Ti3Ta3N5 in C2/m was studied in r2SCAN, where its shear modulus equals 165.2 GPa and its elastic modulus (E) equals 419 GPa. Within r2SCAN, PaPt5 in F-43m is found to have an unscreened Drude ħω_p of 3.33 eV, a negative of the ratio of the real to the imaginary part of the permittivity at 633 nm of 0.11, an opaque-surface solar absorptance α_sol of 37 %, a VLT (10 nm film) of 13 % and an average interband dielectric loss factor ε″ over the 800–2500 nm band of 48. SnRuSbO6 in P42nm (at 600 K) was studied in r2SCAN, where its lattice thermal conductivity κL of an individual 100 nm crystallite along the a axis equals 8.9 W/(m K), its lattice thermal conductivity along the b axis within a single 100 nm grain equals 8.9 W/(m K) and its phonon thermal conductivity in the c direction inside one 100 nm grain equals 10 W/(m K). MgRh4Zn2In in P4/mmm was studied in r2SCAN, where its ε1 at 633 nm equals -1.3 and its Im(ε) at 633 nm equals 15. Within r2SCAN, Hf3Co4Si4 in Immm is found to have an E_form of -0.74 eV per atom. Within r2SCAN, GaOF in P41212 is found to have a shear modulus of 31.4 GPa, an elastic modulus (E) of 84.7 GPa, a Poisson's ratio σ of 0.35, a density of 5.20 g/cm³, a B of 60.0 GPa and a universal anisotropy of 5.6. Within HSE06, double perovskite Ba2CdWO6 is found to have an atomic volume of 14.6 A^3/atom. CuC in Immm (without spin polarization) was studied in r2SCAN, where its density equals 4.48 g/cm³, its cohesion energy equals 4.96 eV per atom and its Fermi-level density of states equals 0.008 per eV per atom. Experiment gives CuC (face-centered tetragonal, CaC2-like) a density of 4.62 g/cm³ (pycnometry). Within r2SCAN, LiDy2Ir2 in Immm is found to have a shear modulus of 37 GPa and an elastic modulus (E) of 98 GPa. non-crystalline Te46As33Si16Ge5 was studied in r2SCAN+D3 (remark: a learned potential made the glass), where its formation energy equals 0.069 eV per atom. RbFePaO4 in Imma was studied in r2SCAN+U, where its energy above hull (E_hull) equals 229 meV/atom, its density equals 6.21 g/cm³ and its spin-orbit-corrected formation energy per atom equals -2.657 eV per atom. C on Si's site next to Ge on Si's site in β-Si3N4 in P63/m was studied in r2SCAN, where its E(d = 3.89 Å) − E(nearest pair) for q = 0 (lowest found) equals 0.18 eV. Within r2SCAN, Nb3Si2 in P4/mbm is found to have a density of 7.00 g/cm³, a ΔE vs. competing phases of 16 meV/atom, a cohesion energy of 6.42 eV per atom and a Fermi-level density of states of 0.66 per eV per atom. Within r2SCAN+U, K2Pu3O8(SeO3)2 in P-1 is found to have a μ_0M_s of 0.20 T. Within r2SCAN+rVV10, C5H5Cl2N3 in Iba2 is found to have a me* along c of 1.4 m0 and an a-axis electron effective mass of 8.4 m0. Sr2FeSbO6 in C2/m was studied in r2SCAN+U shifted to the HSE06 gap, where its n(0) equals 2.02, its high-frequency dielectric constant equals 4.08, its n at 589 nm equals 2.08, its birefringence Δn at long wavelengths equals 0.018, its birefringence (λ = 589 nm) equals 0.020 and its Abbe number Vd equals 22. Within optB88-vdW, a Cd atom occupying an In lattice site (Cd(In)) in K2InBiBr6 in R3 (1 out of 4) (remark: doubtful: it includes the strain energy of another functional's geometry) is found to have a substitution energy of 0.65 eV. MnTe in Cmc21 (+1.2% biaxial strain in the (100) plane) was studied in HSE06, where its atomic volume equals 32.8 A^3/atom. In the lab, unstrained MnTe (P63/mmc) shows a volume of 25.20 Å³/atom (diffraction). Within r2SCAN, Ca2Ag in I4/mcm is found to have an atomic volume of 31.1 A^3/atom. ZnRuO4 in P2/c (double counting: following, bands: pbesol, kelvin: 600) was studied in PBEsol+DMFT at 600 K, where its percentage of magnetic-ion-derived states at the poorer edge of the DMFT gap Eg, reported as 0 if Eg is zero or set by a wide band equals 0.00 %. Within r2SCAN, MgGeTeO6 in P-31c is found to have a vibrational free energy at 50 K of 79 meV/atom, a vibrational free energy at 100 K of 79 meV/atom, a vibrational free energy at 200 K of 73 meV/atom, a vibrational free energy at 298 K of 61 meV/atom, a vibrational free energy at 600 K of -10 meV/atom and a vibrational free energy at 1000 K of -157 meV/atom. Ti2GeSi2 in Immm was studied in HSE06, where its lowest zone-center optical phonon frequency (negative if imaginary) equals 64.23 cm-1. Within r2SCAN+rVV10, C2O2Cl2 in Pbca is found to have an atomic volume of 17.4 A^3/atom. IrRhZnAl in F-43m (ε_biax = -2.4% in the (110) plane) was studied in HSE06, where its lowest zone-center optical phonon frequency (negative if imaginary) equals 187.1 cm-1. Within LDA, ordered Mg0.5Cd0.5Se in P-4m2 is found to have an atomic volume of 26.4 A^3/atom. EuO in Fm-3m was studied in BEEF-vdW, where its magnetic moment equals 3.50 μ_B/atom. In experiments on it, the saturation moment per atom is 3.52 μB. C5H9N2O8Tb in C2221 was studied in r2SCAN+rVV10 (remark: without LO-TO splitting), where its highest phonon wavenumber at q = 0 (without LO–TO splitting) equals 3465 cm-1. Within r2SCAN+SOC, TiTe3 in P4/mmm (at the lattice parameters of SnTe3) is found to have a theoretical band gap of 0.00 eV. Zr4RuCu in Cmmm was studied in r2SCAN, where its E_form equals -0.28 eV per atom. A F atom occupying an O lattice site (F(O)) in Ba2Hf3O8 in C2/m (8j, frac. coords. 0.09 0.22 0.89) was studied in r2SCAN with HSE06 band edges, where its donor level (0/+) above Ev equals 4.93 eV and its donor ionization energy (0/+) equals 0.77 eV. Y3Ru2Cu in P4/mmm was studied in r2SCAN, where its bulk modulus B equals 97 GPa. Within PET-OMat-S (machine-learned potential), Mn2InGe in P4/mmm is found to have a G_VRH of 18.36 GPa, a Hill-averaged Young's modulus of 51.10 GPa, a second-order elastic constant C11 of 140.8 GPa, a second-order elastic constant C12 of 62.08 GPa, a second-order elastic constant C13 of 66.86 GPa and a second-order elastic constant C33 of 75.85 GPa.